Calculated properties

Compound; Space group; System; Method; Volume [Å³ per atom]; lab value
La8Ir4Pt; C2/m, monoclinic; -; DFT (r2SCAN); 31.3; -
Y3Hf3CoTe2; P-62m; -; DFT (r2SCAN); 23.7; -
BiGeSe4; P2/c, monoclinic; -; r²SCAN+rVV10; 28.5; -
C18H16N2O; P-1, triclinic; -; r²SCAN+rVV10; 8.9; -
In2GaSb3; C2/m, monoclinic; atomic ordering with C2/m symmetry; DFT (r2SCAN); 26.7; -
HfSnSi4CGe5; R3, rhombohedral; -; DFT-PBEsol; 19.5; -
TiMnAuP; Cm, monoclinic; -; r²SCAN+rVV10; 14.2; -
SnNb3O6; P63/mcm; -; DFT (r2SCAN); 14.1; -
MoP2; Cmc21, orthorhombic; -1% (100) biaxial strain; DFT-PBEsol; 14.2; -
Ba5Mg; Cmmm, orthorhombic; -; DFT (r2SCAN); 56.2; -
NiS; P-3m1; no spin; r²SCAN+rVV10; 16.0; NiS (R3m): volume 14.02 Å³/atom (diffraction)
La3Zn2Ga; P4/mmm, tetragonal; -; DFT-PBEsol; 25.2; -
cubic BaF2; Fm-3m, cubic; -; hybrid DFT (HSE06); 19.9; volume 19.86 Å³/atom (diffraction)
K2MnCl2F4; I4/mmm, tetragonal; -; r²SCAN+U+rVV10; 20.5; -
Hg5S2Se2Te; R3m; -; Stillinger-Weber (force field); 27.8; -
chalcopyrite AgInSe2; I-42d, tetragonal; -; DFT (LDA); 27.0; volume 27.27 Å³/atom (diffraction)
Pb(AsF6)F; P-1, triclinic; -; r²SCAN+rVV10; 12.7; volume 13.17 Å³/atom (diffraction)
CaLaNiIr; Amm2, orthorhombic; -; DFT (r2SCAN); 23.0; -
Ti3Mo3PdAl; R3, rhombohedral; -; r²SCAN+D3(BJ); 15.3; -
MgVB14; Imma, orthorhombic; -; DFT (r2SCAN); 7.7; -
Sn2GeSi; P3m1; +1.5% biaxial strain in the (11-20) plane; DFT (r2SCAN); 28.5; -
CuAlP2Se6; R3, rhombohedral; -; DFT (r2SCAN); 24.3; -
AlLaNi2As2; P-3m1, trigonal; -; hybrid DFT (HSE06); 16.6; -
Cd3In2GaP3Se3; Cm, monoclinic; -0.8% (010) biaxial strain; hybrid DFT (HSE06); 25.9; -
La5CoSn; P4/mmm, tetragonal; -; DFT (r2SCAN); 29.6; -
ordered Mg0.5Hg0.5SiAs2; I-4, tetragonal; -; DFT (r2SCAN); 23.7; -
TaTi2Fe3Co3Si3; Imm2, orthorhombic; -; DFT-PBEsol; 11.6; -
PbZrO3; Amm2, orthorhombic; -; DFT-PBEsol; 14.5; volume 14.36 Å³/atom (diffraction)
Ag2Zr(BO3)2; C2/m, monoclinic; -; DFT (r2SCAN); 11.8; -
Ni5Pt2Ga2; C2/m, monoclinic; -; DFT (r2SCAN); 12.3; -
Li2Cu4Cd4ZnIn4GeSe16; Pmm2, orthorhombic; -; r²SCAN+rVV10; 24.8; -
Ga3AlN3Sb; Cm, monoclinic; -1.2% (001) biaxial strain; DFT (r2SCAN); 14.4; -